DFT results

[r²SCAN] Fe3Mn3Si2 [R3m, No. 160]: volumetric mass density = 6.77 g/cm3, energy relative to the most stable decomposition products = 73 meV per atom, atomisation energy per atom = 4.32 eV atom⁻¹, density of states at the Fermi level = 0.50 per eV per atom
[r²SCAN] Ca11AlP9 [Iba2]: ΔE_hull = 0.0 meV per atom, atomisation energy per atom = 4.04 eV atom⁻¹, volumetric mass density = 2.58 g/cm3
[r²SCAN] Ni4Sc3Si4 [Immm, No. 71]: Sc RMS displacement per axis at 298 K = 0.071 Å, Ni RMS displacement per axis at 298 K = 0.069 Å, Si RMS displacement per axis at 298 K = 0.067 Å
[r²SCAN] IrFeCr2 [Immm, No. 71]: CIE L* = 82, CIELAB red-green coordinate a* = -1, yellowness (b*) = -1, C*ab = 1
[r²SCAN] Co21Sn2B6 [Fm-3m]: volumetric mass density = 8.80 g/cm3, atomisation energy per atom = 5.01 eV atom⁻¹, density of states at the Fermi level = 0.93 per eV per atom
[r²SCAN] ZnPtSrSi2 [I-4m2, No. 119]: shortest Si–Si bond length = 2.45 Å, shortest Pt–Si distance = 2.50 Å, shortest Zn–Si distance = 2.50 Å, shortest Sr–Si distance = 3.23 Å
[MACE-MPA-0 (machine-learned potential)] NbTi4N5 [I4/mmm, No. 139]: shear modulus (VRH average) = 146.3 GPa, modulus of elasticity (Hill average) = 368.9 GPa, c11 = 451.9 GPa, c12 = 229.5 GPa, c13 = 105.1 GPa, c33 = 525.6 GPa
[DD-RSH-CAM] SrN2O6 [Pa-3, No. 205], V(O): trap level Et − Ev (+/0) = 3.38 eV, trap depth Ec − Et (+/0) = 5.88 eV, trap level Et − Ev (0/−) = 8.51 eV, trap depth Ec − Et (0/−) = 0.75 eV
[GGA-PBEsol] Zn2Be2TeS3 [Cm, No. 8]: minimum optical phonon frequency ω_min at the Γ point (imaginary modes negative) = 70.49 cm^-1
[HSE] In2CaP2 [P6_3/mmc, No. 194]: theoretical E_gap = 1.16 eV
[GGA-PBEsol] AgHf2Ti [P4/mmm]: bulk elastic modulus = 121 GPa
[r2SCAN+U] NiSn(PO4)2 [P21/m]: theoretical E_gap = 3.50 eV
[Meep, on r2SCAN] Zn2Tb5Sb [I4/mcm, No. 140]: wire-grid extinction ratio (ER) at λ = 365 nm = 21.5 dB, wire-grid polarizer transmittance at 365 nm = 65 %
[r²SCAN] CuNi6Mo [P4/mmm, No. 123]: plasma energy = 2.79 eV, rms band velocity at the Fermi level = 2.20 ×10⁵ m/s, ρ0 × λ = 16.8 ×10⁻¹⁶ Ω m², ωp,min = 2.14 eV, maximum Drude plasma frequency = 3.07 eV, resistivity–mean free path product along the best axis = 14.8 ×10⁻¹⁶ Ω m²
[r2SCAN+U] FeLuPoO6 [P-31c, No. 163]: valence-band separation Ev1 − Ev2 within the VBM spin channel = 0.00 eV
[r2SCAN + spin-orbit coupling] Sb2Se3 [R-3c, No. 167] (remark: The undoped crystal's own electrons and holes change the coefficient by 10 μV/K or more up to 10¹⁸ per cm³ at 300 K, up to 10¹⁹ at 600 K and up to 10²⁰ at 900 K, and the second set's often at heavier doping and lower temperature too. Those values, of which some even have their sign reversed, hang on the gap, and on giving electrons and holes the same relaxation time. r2SCAN usually makes a gap too narrow. HSE06 gives these bands a gap of 0.30 eV): intrinsic Seebeck coefficient along the a axis at 300 K = -23 uV/K, intrinsic Seebeck coefficient along the a axis at 600 K = -14 uV/K, intrinsic Seebeck coefficient along the a axis at 900 K = -9 uV/K, c-axis Seebeck coefficient αc (undoped, T = 300 K) = -125 uV/K, c-axis Seebeck coefficient αc (undoped, T = 600 K) = -132 uV/K, c-axis Seebeck coefficient αc (undoped, T = 900 K) = -123 uV/K
[GGA-PBEsol] Pb2U [Cmmm, No. 65], (100) surface plane, t_film = 4.5 Å: electron work function = 3.94 eV
[r2SCAN+rVV10] HfAg2I8 [C2/m, No. 12]: ΔE_hull = 60 meV per atom, atomisation energy per atom = 2.74 eV atom⁻¹, volumetric mass density = 5.28 g/cm3, E_form (SOC) = -0.491 eV atom⁻¹
[AM05] Al4Ag [R-3m, No. 166]: mean atomic volume = 16.1 Å³ per atom
[rSCAN] MnGaGe [P4/nmm], +3.6% biaxial strain in the (001) plane: net magnetic moment μ = 1.03 μB per atom [experimental value: unstrained MnGaGe (P4/nmm): net moment = 0.553 μB/atom (at 4.2 K, from the saturation magnetisation)]
[GGA-PBEsol] Cs2HI [P4/mbm, No. 127]: mean atomic volume = 40.5 Å³ per atom
[GGA-PBEsol] Pd2Ti2GeSi [R3m, No. 160] (remark: without LO-TO splitting): top zone-centre optical mode = 319 cm^-1
[r²SCAN] In5Zn3 [Cmmm, No. 65]: mean atomic volume = 21.9 Å³ per atom
[r2SCAN with HSE06 band edges] Cu2HgSnS4 [I-42m], La on Hg's site: trap level Et − Ev (+/0) = 0.69 eV, trap depth Ec − Et (+/0) = 0.00 eV
[r²SCAN] CuPd2Mn [Fm-3m, No. 225]: mean atomic volume = 14.0 Å³ per atom
[r2SCAN+rVV10] NpGd3O4Br4 [Amm2, No. 38]: mean atomic volume = 20.3 Å³ per atom
[r2SCAN+rVV10] Ba2CuZn [P63/mmc]: volumetric mass density = 4.54 g/cm3, energy relative to the most stable decomposition products = 15 meV per atom, atomisation energy per atom = 2.66 eV atom⁻¹, density of states at the Fermi level = 0.89 per eV per atom
[r2SCAN+rVV10] amorphous silicon boron germanium aluminum oxide (Si0.42B0.29Ge0.18Al0.11O1.8) (remark: a learned potential made the glass): gravimetric density = 2.480 g/cm3, Young's modulus = 53.412 GPa, average cation coordination number = 3.712, average distance between bonded atoms = 1.599 Å, ΔE_form = -2.627 eV atom⁻¹
[r2SCAN+rVV10] Tl5CmS4 [C2/m, No. 12]: ΔE_hull = 17 meV per atom, atomisation energy per atom = 3.70 eV atom⁻¹, volumetric mass density = 8.10 g/cm3, total moment μ_tot = 0.00 μB per formula unit, E_form (SOC) = -0.819 eV atom⁻¹
[GGA-PBEsol] TaNi2Si [P6_3/mmc, No. 194], (11-23) surface plane, spin polarisation off: electron work function = 4.41 eV
[r2SCAN+rVV10] Sr2BaS3 [Immm, No. 71]: second-order elastic constant C44 = 23.4 GPa, second-order elastic constant C55 = 49.6 GPa, second-order elastic constant C66 = 23.4 GPa
[r2SCAN+rVV10] MgLaSi [I4/mmm, No. 139]: bulk elastic modulus = 59 GPa